* SrCaTi2O6 [#121]: DFT-PBEsol volume 11.4 Å³ per atom
* BiSeO [I4/mmm]: DFT-r2SCAN volume 20.7 Å³ per atom
* Pb6S5Se [#12]: PBEsol0 volume 26.1 Å³ per atom
* Ta8CuRuRh2 [#139]: DFT (LDA) volume 16.0 Å³ per atom
* VCo3 [#194], -1% biaxial strain in the (10-10) plane: DFT-PBEsol volume 10.3 Å³ per atom; vs observed: unstrained VCo3 (P6/mmm): volume = 11.21 Å³/atom (diffraction)
* KPb2CeSe4 [P2/m]: r²SCAN+rVV10 volume 29.6 Å³ per atom
* BaAg2SiS3Se [P1]: HISS (remark: doubtful) volume 23.9 Å³ per atom
* InB4P5 [#160]: DFT-r2SCAN volume 14.3 Å³ per atom